Computed values

- Rb6Ta4S25 (C2/c, no. 15): r²SCAN+rVV10 calculated least direct gap 1.59 eV, calculated band gap with spin-orbit coupling 1.59 eV [measured: band gap 2.35 eV (powder, diffuse reflectance)]
- Pt(111) on a polar orthorhombic hafnia-type HfO2(110) substrate: r²SCAN+rVV10 with HSE06 band edges electron barrier 3.49 eV [measured: Pt on HfO2: Schottky barrier for electrons 3.3 eV (film, from band gap minus valence band offset, XPS)]
- ScPdGa (Pnma, no. 62): r²SCAN field gradient Vzz (Sc) -0.82 ×10²¹ V/m², field gradient's asymmetry (Sc) 0.43, quadrupole coupling size (Sc) 4.39 MHz, highest NQR line (Sc) 0.922 MHz, field gradient Vzz (Ga) 11.2 ×10²¹ V/m², field gradient's asymmetry (Ga) 0.06
- Sr3Pt3Sn (Cmcm, no. 63): r²SCAN width of hyperbolic range 0.00 eV, mean interband ε2 from 800 to 2500 nm 27
- CuAu2In (P4/mmm, no. 123): r²SCAN+rVV10 density of states within about 0.2 eV of the Fermi level 0.270 states/eV per atom, mean Fermi velocity 12.54 10⁵ m/s
- Ti5Co (Cmmm, no. 65): DFT-LDA density of states within about 0.2 eV of the Fermi level 1.338 states/eV per atom
- NiAl(110) on a B-terminated VB2(0001) substrate: r²SCAN+rVV10 work of separation 3.59 J/m², work of adhesion (at most twice the metal's surface energy) 3.59 J/m², contact angle 37 degrees, spacing 1.81 Å
- LaPdPt2Si2 (P-3m1): r²SCAN quadrupole coupling size (Pd) 26.1 MHz, highest NQR line (Pd) 7.84 MHz, field gradient Vzz (Si) 3.14 ×10²¹ V/m², field gradient's asymmetry (Si) 0.00